DFT results

## tetragonal SrPd6Sn in No. 123
r²SCAN results
magnetic moment: 0.00 μB per atom

## tetragonal TbOI in No. 129
r2SCAN+rVV10 results
formation enthalpy: -3.08 eV per atom

## antifluorite dipotassium monosulfide, at 2 GPa
HSE06@PBE results
calculated band-gap energy: 3.62 eV

## cubic boron monoarsenide in No. 216
PBE+D3(BJ) results
conduction-band effective mass: 0.29 m0

## In2TeSe, P substituting for Te in a sheet, 25% P
PBE+D4 results
remark: doubtful
EA: 5.28 eV

## rock-salt HfC in Fm-3m
PBE+SOC results
V/N: 12.5 Å³/atom

## AlB2-type titanium diboride
PBEsol results
formation enthalpy: -1.13 eV per atom
experiment: formation enthalpy = -77.4 kcal/mol (298 K, oxygen bomb calorimetry)

## triclinic tantalum(V) iodide in No. 2
rev-vdW-DF2 results
crystallographic density D_x: 5.88 g/cm3
energy relative to competing phases: -75 meV atom⁻¹
experiment: TaI5 (hexagonal): density = 5.8 g/cm³ (298 K)

## orthorhombic SnGeO4(010) in No. 65, 6.6 Å thin film
PBE results
VBM depth below vacuum: 7.88 eV

## rhombohedral Be2CrF7 in No. 166
r2SCAN+U results
calculated minimum direct energy gap: 4.11 eV

## Sr2ZnP2 in Pmmn
r²SCAN results
Fröhlich α_e: 0.89
large-polaron binding energy E_p (electrons): 27.8 meV
Fröhlich hole–LO-phonon coupling constant α: 1.02
binding energy of the large hole polaron: 32.0 meV
mean longitudinal optical phonon energy ħω_LO: 31 meV

## orthorhombic TiCu in No. 51
LDA results
DOS near E_F (about ±0.2 eV): 1.100 states/eV per atom
mean Fermi speed: 2.865 10⁵ m/s
maximum atom-resolved spin moment: 0.000 μB

## periclase (magnesium monoxide), -3.6% (111) biaxial strain, out-of-plane dimension fixed
PBEsol results
conduction-band effective mass: 0.37 m0

## α-dicobalt silicate
r2SCAN+U results
crystallographic density D_x: 4.70 g/cm3
energy relative to competing phases: -20 meV atom⁻¹
experiment: density = 4.63 g/cm³

## zinc-blende indium monophosphide, +1.5% biaxial strain parallel to (001)
PET-OMat-S+D3(BJ) (machine-learned potential) results
V/N: 25.9 Å³/atom
experiment: unstrained InP (F-43m): volume = 25.41 Å³/atom (diffraction)

## rhombohedral TaSiB2 in No. 166, fixed TaSiC2 cell
PET-MAD-S 1.6 (machine-learned potential) results
lowest optical phonon frequency at Γ (imaginary shown as negative): 207.3 cm⁻¹

## TaMnPt2Sn2 in I-42d
PBE results
magnetic moment: 0.67 μB per atom

## hexagonal Ta3B4C in No. 194
r²SCAN results
magnetic moment: 0.00 μB per atom

## hexagonal CaAuBi in No. 186
r2SCAN+rVV10 results
calculated band-gap energy: 0.00 eV

## rhombohedral Ba2Ag2Te3 in No. 166
the Wannier-Mott model (on r2SCAN's masses and permittivity) results
remark: by the Wannier-Mott model
calculated excitonic binding energy entering the optical bandgap: 0.05 eV

## hexagonal ZrNbTlC in No. 187
PBEsol results
phonon-limited electrical resistivity at room temperature in the lowest-resistivity direction: 30.67 uOhm cm
electrical resistivity anisotropy ratio (max/min): 1.74
phonon-limited electrical resistivity at 77 K from the Ziman formula: 5.15 uOhm cm
relative temperature coefficient of the electron-phonon resistivity, d(ln ρ)/dT, at room temperature: 0.38 % per K
Drude transport lifetime τ_tr at room temperature: 18.6 fs
DFT-PBEsol intraband plasma frequency: 2.71 eV

## monoclinic SrAlSiN3 in No. 9
HSE06 results
calculated band-gap energy: 4.60 eV

## B1 barium monosulfide, +0.8% biaxial strain parallel to (001)
PET-OMat-S+D3(BJ) (machine-learned potential) results
lowest optical phonon frequency at Γ (imaginary shown as negative): 136.5 cm⁻¹
directionally averaged lattice thermal conductivity κ_L at room temperature: 6.310 W m-1 K-1
300 K lattice thermal conductivity (LTC) transverse to the c axis: 6.056 W m-1 K-1
κ_ph ∥ c at room temperature: 6.817 W m-1 K-1
mean κ_lat of the monoisotopic crystal at room temperature: 6.344 W m-1 K-1

## BiHg4Se2Cl5 in P21/c
r²SCAN results
high-frequency dielectric constant: 5.21

## rhombohedral BeZnSe2 in No. 160
PBEsol results
calculated band-gap energy: 2.23 eV

## zinc-blende beryllium telluride, +2.25% biaxial strain parallel to (001)
GFN1-xTB (tight binding) results
energy difference ΔE with respect to the unstrained lattice: 9.898 meV atom⁻¹
mean in-plane stress (negative in compression): 3.224 GPa

## MnAuSn in F-43m
r²SCAN results
crystallographic density D_x: 9.64 g/cm3
energy relative to competing phases: -28 meV atom⁻¹
cohesive energy (E_coh): 3.56 eV per atom
D(E_F): 0.28 per eV per atom

## TlSe-type TlInTe2 in I4/mcm
PET-OMAD-S (machine-learned potential) results
V/N: 31.5 Å³/atom
experiment: volume = 32.28 Å³/atom (diffraction)

## FeSi-type TcSi
PBEsol results
a: 4.728 angstrom
crystallographic density D_x: 7.916 g/cm3
average nearest-neighbor distance: 2.380 angstrom
experiment: a = 4.755 Å, density = 7.848 g/cm³ (X-ray)

## orthorhombic RbKPdTe2 in No. 44
r2SCAN+rVV10 results
remark: without LO-TO splitting
highest optical phonon frequency at Γ: 196 cm⁻¹

## VWGe4 in P4/mmm
MACE-MPA-0 (machine-learned potential) results
formation enthalpy: -0.04 eV per atom

## HfNiP in Pnma
PBE results
calculated band-gap energy: 0.00 eV